{"formula": "L10 MnPd", "case": "T/K = 300", "xc": "r2SCAN", "remark": "metallic, and in good metals electrons carry most of the heat; the lattice part leaves out scattering by electrons, so may be too high", "electronic thermal conductivity by Wiedemann Franz at 300 K (PBEsol) [W/(m K)]": 61, "lattice thermal conductivity [W/(m K)]": 13, "isotopically pure lattice thermal conductivity [W/(m K)]": 14, "lattice thermal conductivity in 100 nm grains [W/(m K)]": 10, "lattice thermal diffusivity [mm²/s]": 5.0, "isochoric heat capacity [MJ/(m³ K)]": 2.67, "heat capacity weighted anharmonic linewidth percent of frequency": 0.78}
{"formula": "WTe₂/HfSSe bilayer", "xc": "HSE06 with r2SCAN's spin-orbit shift", "remark": "unreliable, as it has next to no gap", "calculated lower sheet's gap [eV]": 1.41, "calculated upper sheet's gap [eV]": 1.14}
{"formula": "AlC₃Ta₄ MAX phase", "case": "tungsten at the tantalum position (3-fold site), x_W = 12.5%", "xc": "rSCAN", "density of states within about 0.4 eV of the Fermi level [states/eV per atom]": 0.332}
{"formula": "F₆K₂Pt", "sg": "P-3m1", "xc": "r2SCAN", "remark": "without LO-TO splitting", "highest zone-center phonon frequency [cm⁻¹]": 594}
{"formula": "BaCa₂Pt₂", "sg": "I4/mmm", "xc": "r2SCAN", "absorption of a small sphere in water (400 to 700 nm) [μm²/μm³]": 21, "absorption of a small sphere in water (700 to 1350 nm) [μm²/μm³]": 8.8}
{"formula": "Ga₂PtS₆Si", "sg": "P4₂/m", "xc": "HSE06+D3", "calculated least direct gap [eV]": 2.18, "density [g/cm³]": 4.70}
{"formula": "FeFr₂Te₂", "sg": "Ibam", "xc": "r2SCAN+rVV10", "sizes of spin moments (with spin-orbit coupling, Fe) [μB]": 3.39}
{"formula": "Ni₂SnSr", "sg": "Pmma", "xc": "r2SCAN", "electrons per atom (filled shells, Ni 3d)": 8.9, "band centre from the Fermi level (filled shells, Ni 3d) [eV]": -1.64, "electrons per atom (filled shells, Sn 5s)": 1.7, "band centre from the Fermi level (filled shells, Sn 5s) [eV]": -7.53, "electrons per atom (filled shells, Sn 5p)": 3.4, "band centre from the Fermi level (filled shells, Sn 5p) [eV]": -2.54}
{"formula": "Pnma SrRuO3(100) on P213 ZrOS(110)", "xc": "r2SCAN+rVV10", "remark": "this method failed a lab check: work of separation", "work of separation [J/m²]": 2.02}
{"formula": "FeO₁₀Si₄Zn", "sg": "P4/ncc", "xc": "r2SCAN+U shifted to the HSE06 gap", "refractive index at long wavelengths": 1.66, "electronic permittivity": 2.74, "refractive index at 589 nm": 1.67, "birefringence at long wavelengths": 0.005, "birefringence at 589 nm": 0.005, "Abbe number": 54}
{"formula": "AsCo₅Mn", "sg": "P4/mmm", "xc": "MACE-MPA-0 (machine-learned potential)", "lowest optical phonon at the zone centre (negative if imaginary) [cm⁻¹]": 136.0}
{"formula": "AuPd₈V₂", "sg": "C2/m", "xc": "r2SCAN", "states at the Fermi level [per eV per atom]": 0.72}
{"formula": "LiBr7", "sg": "P-1", "xc": "r2SCAN+rVV10", "nearest neighbours (Br–Br) [Å]": 2.41, "nearest neighbours (Li–Br) [Å]": 2.58}
{"formula": "Ca₂Tc₆Zn₇", "sg": "P31m", "xc": "r2SCAN", "volume [Å³ per atom]": 18}
{"formula": "Sc3SiS2", "sg": "Immm", "case": "(011) surface, ending in Sc over Si and, on the other side, ending in S over Sc and S", "xc": "r2SCAN", "mean surface energy [J/m²]": 1.26, "mean tensile surface stress averaged over directions [N/m]": 0.7}
{"formula": "CLa₆OSn₂", "sg": "Fm-3m", "xc": "r2SCAN", "field gradient Vzz (La) [×10²¹ V/m²]": -23.0, "field gradient's asymmetry (La)": 0.00, "quadrupole coupling size (La) [MHz]": 115, "highest NQR line (La) [MHz]": 24.5, "field gradient Vzz (Sn) [×10²¹ V/m²]": 0.00, "field gradient Vzz (C) [×10²¹ V/m²]": 0.00}
{"formula": "Ba2ScAlO5", "sg": "Cm", "xc": "HSE06", "electronic permittivity": 3.50, "refractive index": 1.87, "birefringence": 0.019, "reflectance below the gap": 0.092, "electronic polarisability [Å³ per formula unit]": 15.2}
{"formula": "NNb₃Pt₂", "sg": "P4₁32", "xc": "r2SCAN", "field gradient Vzz (Nb) [×10²¹ V/m²]": 5.85, "field gradient's asymmetry (Nb)": 0.62, "quadrupole coupling size (Nb) [MHz]": 45.2, "highest NQR line (Nb) [MHz]": 7.30, "field gradient Vzz (N) [×10²¹ V/m²]": 0.33, "field gradient's asymmetry (N)": 0.00}
{"formula": "AgBa₄", "sg": "Pm-3m", "xc": "r2SCAN", "states at the Fermi level [per eV per atom]": 0.71}
{"formula": "hexagonal Ru(10-10)/hexagonal BN(0001)", "xc": "r2SCAN+rVV10", "shortest distance across [Å]": 2.35, "interface dipole [eV]": 1.47}
{"formula": "As₃Cd₄K", "sg": "R-3m", "case": "free holes", "xc": "r2SCAN+SOC", "remark": "The undoped crystal's own electrons and holes change the coefficient by 10 μV/K or more up to 10¹⁹ per cm³ at 300 K, up to 10²⁰ at 600 K and up to 10²⁰ at 900 K, and the second set's often at heavier doping and lower temperature too. Those values, of which some even have their sign reversed, hang on the gap, and on giving electrons and holes the same relaxation time. r2SCAN usually makes a gap too narrow", "Seebeck coefficient at 600 K (doping 1e+18 per cm³) [μV/K]": -82, "Seebeck coefficient at 600 K (doping 1e+19 per cm³) [μV/K]": -54, "Seebeck coefficient at 600 K (doping 1e+20 per cm³) [μV/K]": 123, "Seebeck coefficient at 600 K (doping 1e+21 per cm³) [μV/K]": 62}
{"formula": "HgTe", "sg": "P2₁/m", "case": "non-spin-polarized", "measured": "HgTe (F-43m): volume = 34.01 Å³/atom (diffraction)", "xc": "r2SCAN+rVV10", "volume [Å³ per atom]": 34}
{"formula": "AsRhS", "sg": "Pca2₁", "case": "T/K = 600", "xc": "r2SCAN", "frequency below which heat is carried in 100 nm grains (50%) [cm-1]": 99, "frequency below which heat is carried in 100 nm grains (90%) [cm-1]": 176}
{"formula": "HgZnSi2P4", "sg": "I-4", "xc": "PBEsol", "hole mass (harmonic mean over directions) [m_e]": 0.274, "shear modulus (Hill average) [GPa]": 48.54, "Young's modulus (Hill average) [GPa]": 123.2, "elastic constant C11 [GPa]": 133.9, "elastic constant C12 [GPa]": 64.35}